We ran DFT-PBEsol on zincblende cadmium telluride [F4̄3m] (+3% biaxial strain in the (001) plane) and found that its lowest optical phonon at the zone centre (negative if imaginary) is 133.6 cm⁻¹, its mean lattice thermal conductivity at 300 K is 6.061 W/(m K), its lattice thermal conductivity across the c axis at 300 K is 6.247 W/(m K) and its mean lattice thermal conductivity at 300 K with a single isotope of each element is 6.185 W/(m K). As measured, unstrained CdTe (F-43m) has a thermal conductivity of 7.5 W/(m K) (300 K) and a thermal conductivity of 0.06 W/(cm K) (300 K). We ran DFT-r2SCAN on IrGe [Pnma] (no spin) and found that its density is 14.08 g/cm³, its cohesive energy is 5.84 eV/atom and its states at Fermi level is 0.51 per eV per atom. When Nb₂CSi [P6̄m2] is calculated with DFT-PBEsol (remark: without LO-TO splitting), the highest zone-center phonon frequency is 636 cm⁻¹. When zircon-type yttrium chromate(V) is calculated with r2SCAN+U, the density is 4.31 g/cm³ and the energy above competing phases is -14 meV/atom.